Formula, Symmetry, System, lab value, Theory, Result
tetragonal AgCu3Zn4, P4/mmm, uniaxial [001] strain of -0.75%, -, r²SCAN, unit-cell edge length a 3.985 Å; cell length c 6.664 Å; density ρ 8.790 g/cm^3; ⟨dNN⟩ 2.565 Å; d_max from Ag to its first coordination shell 2.818 Å
Ag3RbS2, P-4m2, at 0.5 GPa, -, r²SCAN, unit-cell edge length a 4.664 Å; cell length c 6.464 Å; density ρ 5.590 g/cm^3; ⟨dNN⟩ 2.793 Å; mean bond length between the Ag site and its 4 nearest neighbours 2.793 Å
orthorhombic RuCo4Al5, Cmmm, -, -, r²SCAN, unit-cell edge length a 4.030 Å; b-axis lattice constant 20.15 Å; cell length c 2.883 Å; density ρ 6.692 g/cm^3; ⟨dNN⟩ 2.447 Å; smallest first-neighbour distance of ruthenium 2.478 Å
orthorhombic Cu2HgSiSe4, Pmn2_1, "substitutional niobium impurity at the silicon site (Nb(Si)), substituted fraction x = 1/4", -, r²SCAN, unit-cell edge length a 8.105 Å; b-axis lattice constant 6.831 Å; cell length c 6.626 Å; mean dopant–neighbour distance over the 4 closest atoms 2.461 Å; ΔV_atom/V_atom 1.767 %
tetragonal Rh6CoNiAl8, I4/mmm, "(001) biaxial strain, ε = +3%", -, r²SCAN, unit-cell edge length a 4.311 Å; cell length c 22.92 Å; density ρ 7.415 g/cm^3; ⟨dNN⟩ 2.578 Å; smallest first-neighbour distance of nickel 2.535 Å; d_max from Ni to its first coordination shell 2.535 Å
tetragonal Cs2TaSI5, I4mm, "substitutional phosphorus impurity at the sulfur site (P(S)), substituted fraction x = 1/4", -, r²SCAN, unit-cell edge length a 8.112 Å; cell length c 11.73 Å; average distance from the dopant site to its nearest neighbor 2.249 Å; ΔV_atom/V_atom -0.100 %
trigonal Sr3Ga3TaSi2O14, P321, -, "a = 8.293, c = 5.078 Å (diffraction)", r2SCAN+D4, unit-cell edge length a 8.277 Å; cell length c 5.069 Å
In4AlP2As3, P1, -, -, r²SCAN, unit-cell edge length a 4.199 Å; b-axis lattice constant 5.934 Å; cell length c 11.10 Å
rhombohedral MgZnSe2, R3m, -, -, r²SCAN, unit-cell edge length a 4.099 Å; cell length c 20.15 Å; density ρ 4.207 g/cm^3; ⟨dNN⟩ 2.483 Å
orthorhombic WAlO4, Cmmm, -, WAlO4 (C2/m): density 7.69 g/cm³ (single crystal), r²SCAN, unit-cell edge length a 6.333 Å; b-axis lattice constant 6.636 Å; cell length c 2.827 Å; density ρ 7.682 g/cm^3; ⟨dNN⟩ 1.896 Å; smallest first-neighbour distance of aluminum 1.894 Å
monoclinic NaSmP2S6, P2_1/c, -, -, GGA-PBE, unit-cell edge length a 12.006 Å; b-axis lattice constant 7.419 Å; cell length c 11.178 Å; angle between the a and c axes 112.57 °
hexagonal CaAuAs, P6_3mc, -, -, GGA-PBEsol, unit-cell edge length a 4.387 Å; cell length c 7.796 Å
hexagonal Ru3Ni, P-6m2, -, -, r²SCAN, unit-cell edge length a 2.677 Å; cell length c 8.308 Å; density ρ 11.65 g/cm^3; ⟨dNN⟩ 2.579 Å; minimum interatomic distance 2.570 Å
Zr3PdCu2Al3, P-62m, "Ag substituting for Cu, 1 in 12", -, r²SCAN, unit-cell edge length a 6.601 Å; cell length c 4.059 Å; mean dopant–neighbour distance over the 9 closest atoms 2.797 Å; ΔV_atom/V_atom 0.704 %
tetragonal Ru2Rh4In5Ga, I4mm, uniaxial [110] strain of +2%, -, r²SCAN, unit-cell edge length a 4.520 Å; cell length c 18.86 Å; density ρ 10.85 g/cm^3; ⟨dNN⟩ 2.723 Å; smallest first-neighbour distance of gallium 2.654 Å; d_max from Ga to its first coordination shell 3.241 Å
Li2Pd3B, P4332, -, a = 6.753 Å, optB88-vdW, unit-cell edge length a 6.814 Å
tetragonal Pt12AuSb3, P4/mmm, -, -, r²SCAN, unit-cell edge length a 4.031 Å; cell length c 16.22 Å
monoclinic CuZn2BSe4, C2, -, -, r²SCAN, unit-cell edge length a 7.674 Å; b-axis lattice constant 10.72 Å; cell length c 5.426 Å; density ρ 5.481 g/cm^3; ⟨dNN⟩ 2.220 Å; average distance from Zn to its 4 nearest neighbors 2.461 Å
Y5Pb3, P63/mcm, -, -, r2SCAN+D3, unit-cell edge length a 8.990 Å; cell length c 6.612 Å
tetragonal Ga2Sn2Bi, I4/mmm, -, -, r²SCAN, unit-cell edge length a 3.922 Å; cell length c 16.33 Å; density ρ 7.748 g/cm^3; ⟨dNN⟩ 2.958 Å; minimum interatomic distance 2.773 Å
InTe, Fm-3m, -, a = 6.177 Å (298 K); InTe (I4/mcm): density 6.29 g/cm³ (298 K), r²SCAN, unit-cell edge length a 6.232 Å; density ρ 6.653 g/cm^3; ⟨dNN⟩ 3.116 Å; average distance from Te to its 6 nearest neighbors 3.116 Å
tetragonal Nb3WFe2, P4/mmm, FM spin arrangement, -, r²SCAN, unit-cell edge length a 3.158 Å; cell length c 9.347 Å; density ρ 10.23 g/cm^3; ⟨dNN⟩ 2.714 Å
tetragonal Cs2MgPbSe4, I-42m, -, -, HSE, unit-cell edge length a 8.780 Å; cell length c 7.169 Å; density ρ 4.887 g/cm^3; ⟨dNN⟩ 2.874 Å; average distance from Se to its 2 nearest neighbors 2.642 Å
trigonal CaLa2Te3, P-3m1, -, -, r²SCAN, unit-cell edge length a 4.561 Å; cell length c 11.23 Å; density ρ 5.751 g/cm^3; ⟨dNN⟩ 3.189 Å; smallest first-neighbour distance of lanthanum 3.188 Å; d_max from La to its first coordination shell 3.318 Å